Crystal  Symmetry  System  Functional  Result  observed
orthorhombic AuGe$_4$K$_3$  #59  -  PBE  calculated minimum direct energy gap 0.85 eV  -
triclinic Li$_3$MoNaO$_5$  #2  -  r2SCAN  formation energy -2.22 eV per atom  -
MgCu4Sn-type MgNdNi$_4$  -  (111) surface  learned potential, on a structure that it relaxed and DFT didn't  E$_{ads}$(H) (MLIP relaxation and energy) -0.91 eV; E$_{ads}$(N) (MLIP relaxation and energy) -0.58 eV; ΔE$_{ads}$(H*) − ΔE$_{ads}$(N*) (MLFF energies, MLFF-optimised structures) -0.32 eV  -
trigonal Ba$_2$NiO$_6$Pd  #164  -  r2SCAN+U  calculated minimum direct energy gap 1.89 eV  -
monoclinic Ni$_3$Sb$_2$Te$_2$  #8  -  r2SCAN  calculated band gap 0.00 eV  -
rock salt BiLa  -  -  PET-OMAD-S (machine-learned potential)  elastic stiffness constant C$_{11}$ 115.1 GPa; elastic stiffness constant C$_{12}$ 27.58 GPa; elastic stiffness constant C$_{44}$ -3.51 GPa; highest phonon frequency at q = 0 for the cell used in the calculation 94.07 cm^-1  -
rhombohedral CTe$_2$Zr$_2$  #166  -  r2SCAN+rVV10  mass density 6.77 g/cm³; energy above the lowest-energy combination of other phases 128 meV per atom; atomization energy per atom 5.86 eV per atom; DOS at the Fermi level 0.64 per eV per atom  -
WMoS2Se2  P3m1  -2% uniaxial strain along [11-20]  r2SCAN0  calculated minimum direct band gap 2.087 eV  WMoS2Se2 (alloy, P63/mmc): optical gap = 1.74 eV (nanostructure, UV-Vis absorbance)
LiAsF6  R-3  -1% uniaxial strain along [11-20]  PBEsol  lowest q = 0 optical phonon frequency ν$_{opt}$ (minus sign if imaginary) 85.90 cm^-1; average electronic part of the relative permittivity 2.068; n$_∞$ (orientational average) 1.438  -
orthorhombic CdNa$_2$Se$_2$  #60  ion: Na, by: vacancy, directions: 1  r2SCAN+rVV10 (on a learned potential's structures, which DFT didn't relax again where its forces were small, with any size correction from that potential's own relaxations)  E$_m$(V_Na) 0.02 eV  -
trigonal Ca$_8$FeY  #164  double counting: fixed, kelvin: 600  PBEsol+DMFT at 600 K with a fixed double counting  minimum of the magnetic-ion character at the VBM and at the CBM (DMFT, 0 if gapless or if the gap is set by a wide band) 0.0 %  -
monoclinic AsBiO$_2$Po  #14  -  r2SCAN+rVV10  magnetization M 0.00 Bohr magnetons per atom  -
monoclinic Al$_2$N$_2$O$_2$Si  #11  -  r2SCAN  mass density 3.05 g/cm³; atomization energy per atom 6.12 eV per atom  Al2N2O2Si (phase not stated): density = 3.1 g/cm³
trigonal HfS$_6$Sn$_2$  #164  -  r2SCAN+rVV10  effective hole mass m$_h$* along the direction of largest mass 1.89 m_0; energy separation to the next band at the valence band maximum 0.46 eV; minimum interband spacing to the next-higher band over near-edge electron states 0.12 eV; minimum VB1–VB2 splitting over states near the VBM 0.00 eV  -
trigonal BiS$_2$SbSe  #156  -  r2SCAN+D4  formation energy -0.33 eV per atom  -
ilmenite MgO$_3$Ti  -  -  an optimally tuned hybrid  calculated band gap 5.98 eV  band gap = 3.7 eV (geikielite)
Heusler TaRu2Ga  Fm-3m  -  WC  near-Fermi-level density of states (DOS, window half-width ≈ 0.2 eV) 0.055 states/eV per atom  -
orthorhombic H$_4$NiY  #63  element: Ni  r2SCAN, harmonic  1D u$_{rms}$(Ni) at 298 K (r2SCAN) 0.088 Å  -
monoclinic NiPt$_2$Ta  #4  -  r2SCAN  formation energy -0.64 eV per atom  -
CsRb2BiO4  Pmn21  -  r2SCAN  magnetization M 0.00 Bohr magnetons per atom  -
trigonal AlGaInP$_3$  #156  -  r2SCAN  effective mass of electrons 0.16 m_0  -
half-Heusler ScNiSb  F-43m  +0.5% biaxial strain in the (111) plane  PBEsol  lowest q = 0 optical phonon frequency ν$_{opt}$ (minus sign if imaginary) 201.0 cm^-1; average lattice thermal conductivity at 300 K 14.38 W m-1 K-1; κ$_{ph}$(300 K) perpendicular to the c axis 14.23 W m-1 K-1; lattice contribution to the c-axis thermal conductivity at 300 K 14.69 W m-1 K-1; average lattice thermal conductivity of the isotopically pure crystal at 300 K 14.82 W m-1 K-1  unstrained ScNiSb (F-43m): thermal conductivity = 8.1 W/(m K) (295 K, measured total)
hexagonal CCdFKO$_3$  #174  -  r2SCAN  average volume per atom 14.5 Å³ per atom  CCdFKO3 (P-6m2): volume = 14.44 Å³/atom (293 K, diffraction)
B2 ZrCo  Pm-3m  -  r2SCAN  mass density 7.54 g/cm³; atomization energy per atom 5.53 eV per atom; DOS at the Fermi level 0.52 per eV per atom  density = 7.7 g/cm³